Compound	Space group	Case	Functional	Remark	Result	expt.
BaLaON	Pca21	-	r2SCAN	-	centre of the most intense infrared absorption band 324 1/cm; integrated intensity of the strongest infrared absorption band 1331 km/mol; total infrared absorption intensity 4059 km/mol; maximum polar LO phonon wavenumber 525 1/cm	-
IrO<sub>6</sub>Sn<sub>2</sub>	P4<sub>2</sub>/mnm	temperature: 300	Boltzmann equation in r²SCAN	-	⟨Γ/ω⟩ (phonon BTE, r2SCAN, 300 K) 0.68 %; relative coherence contribution to the lattice thermal conductivity at room temperature (BTE, r2SCAN) 0.91 %	-
SrMg2Sb2	P-3m1	(10-12) surface, ending in half a plane of Sr over Mg, from the bulk band edges	r²SCAN+rVV10	-	E<sub>vac</sub> − E<sub>CBM</sub> 2.2 eV	-
IrRu<sub>2</sub>W	Cmcm	-	r2SCAN	-	small-sphere absorption in water over the 400–700 nm range 5.9 μm²/μm³; small-sphere absorption in water over the 700–1350 nm range 3.3 μm²/μm³	-
Sc2Ni3Pd3	Pmmm	-	r2SCAN	-	principal component of the electric field gradient at the scandium site -0.21 ×10²¹ V/m²; (V<sub>xx</sub> − V<sub>yy</sub>)/V<sub>zz</sub> at the Sc site 0.98; Sc NQCC (absolute value) 1.13 MHz; highest nuclear quadrupole resonance frequency of scandium 0.218 MHz	-
Ba2Bi2CuMgF14	C2/c	-	r2SCAN	-	electron density-of-states effective mass 15 mₑ; effective density of states for electrons at room temperature 1.5e+21 cm⁻³; E(next same-spin CB) − E(lowest CB) 0.00 eV; exchange splitting between the conduction band minima of the two spin channels 2.84 eV; density of states effective mass of holes 18 mₑ; effective DOS N<sub>v</sub> (T = 300 K) 1.9e+21 cm⁻³	-
TiSn(PO4)2	P21/m	-	r²SCAN+rVV10	-	B/G ratio 2.13; longitudinal sound velocity v<sub>L</sub> 4.94 km/s; transverse sound velocity 2.65 km/s; Debye sound velocity v<sub>D</sub> 2.96 km/s; Debye temperature θ<sub>D</sub> 374 K; minimal lattice thermal conductivity (k<sub>min</sub>) 1.0 W/mK	-
Mg<sub>2</sub>Nb<sub>2</sub>NiO<sub>8</sub>	C2/c	-	r²SCAN+U	-	magnetization 0.16 T	-
VTeS	R-3m	-	r²SCAN+rVV10	-	calculated monolayer band gap 0.00 eV	-
IrLa<sub>7</sub>Rh<sub>4</sub>	Cm	-	r2SCAN	metallic, and in good metals electrons carry most of the heat	B/G ratio 3.43; longitudinal sound velocity v<sub>L</sub> 3.24 km/s; transverse sound velocity 1.48 km/s; Debye sound velocity v<sub>D</sub> 1.67 km/s; Debye temperature θ<sub>D</sub> 164 K; minimal lattice thermal conductivity (k<sub>min</sub>) 0.38 W/mK	-
Sr3YScO6	R-3c	-	an estimate of Ce³⁺'s light (PBEsol ΔSCF and a learned potential's force constants, scaled to measurement)	-	est. Ce(III) 5d-to-4f transition energy in emission 1.80 eV	-
Au<sub>6</sub>Pt<sub>6</sub>Sr	Immm	-	r2SCAN	-	N(E<sub>F</sub>) 0.50 per eV per atom	-
CdS	P4<sub>2</sub>/mnm	-1.2% uniaxial strain parallel to [110]	r2SCAN	-	lowest zone-centre optic mode frequency (negative when imaginary) 15.01 1/cm; average high-frequency dielectric constant 5.172; orientationally averaged refractive index in the long-wavelength limit 2.274	unstrained CdS (P63mc): electronic permittivity 5.24; unstrained CdS (phase not stated): refractive index 2.5 (average over directions)
PtGeS	Pca21	-	r2SCAN	without LO-TO splitting	highest Γ-point phonon frequency 364 1/cm	-
film of hexagonal Co(0001) on rhombohedral InF<sub>3</sub>(0001)	-	-	r²SCAN+rVV10	this method failed a lab check: work of separation	ideal work of separation 0.833 J/m2	-
perovskite F<sub>3</sub>KMg	Pm-3m	-	r2SCAN	-	shear modulus 51 GPa; elastic modulus 127 GPa	shear modulus 48.75 GPa (perovskite, single crystal, 293 K, Hill average of single-crystal constants, ultrasonic pulse)
wadsleyite (Mg<sub>2</sub>O<sub>4</sub>Si)	-	(001) surface plane, a half layer of Mg<sub>2</sub>O<sub>8</sub> termination above Mg, from the bulk band edges	r2SCAN	-	E<sub>vac</sub> − E<sub>CBM</sub> 1.6 eV	-
F<sub>3</sub>FeLi	P2<sub>1</sub>/m	-	r²SCAN+U shifted to the HSE06 gap	-	direct-transition absorption onset at α = 1 × 10⁴ cm⁻¹ 6.26 eV; calculated E<sub>onset</sub> − E<sub>g</sub> 2.51 eV; direct-transition absorption onset at α = 10 × 10⁴ cm⁻¹ 8.08 eV; α at 589 nm (direct transitions only) 0.00 per μm; ideal PCE at 0.5 μm absorber thickness (direct transitions only) 0.0 %	-
CeLaPt<sub>2</sub>Sb<sub>2</sub>	P3m1	-	r²SCAN+rVV10	-	magnetization 0.082 T; Fermi-level spin polarization 29 %	-
In<sub>2</sub>RhZr<sub>6</sub>	P-62m	-	r2SCAN	metallic, and in good metals electrons carry most of the heat	B/G ratio 2.18; longitudinal sound velocity v<sub>L</sub> 4.86 km/s; transverse sound velocity 2.59 km/s; Debye sound velocity v<sub>D</sub> 2.90 km/s; Debye temperature θ<sub>D</sub> 308 K; minimal lattice thermal conductivity (k<sub>min</sub>) 0.71 W/mK	-
monoclinic HfO2	P21/c	Lu on Hf's site	HSE06	-	trap level E<sub>t</sub> − E<sub>v</sub> (+1/0) 0.24 eV; trap depth E<sub>c</sub> − E<sub>t</sub> (+1/0) 5.45 eV; trap level E<sub>t</sub> − E<sub>v</sub> (0/-1) 0.49 eV; trap depth E<sub>c</sub> − E<sub>t</sub> (0/-1) 5.20 eV	-
BOS	P1	-	r²SCAN+rVV10	-	n(B 2p) per atom summed over filled states 1.3; boron 2p band centre (filled states only, valence band top at zero) -6.63 eV; n(O 2p) per atom summed over filled states 4.7; oxygen 2p band centre (filled states only, valence band top at zero) -6.10 eV; n(S 3p) per atom summed over filled states 4.0; sulfur 3p band centre (filled states only, valence band top at zero) -3.57 eV	-
As<sub>2</sub>PtY<sub>2</sub>	P6<sub>3</sub>mc	-	r2SCAN	-	colour parameter L* 69; a* value 8; yellowness (b*) 0.00; C* 8	-
C<sub>3</sub>Lu<sub>2</sub>MnV	Cm	-	PBEsol	-	density ρ 9.36 g/cm^3; formation energy with respect to competing phases 20 meV per atom; N(E<sub>F</sub>) 0.32 per eV per atom	-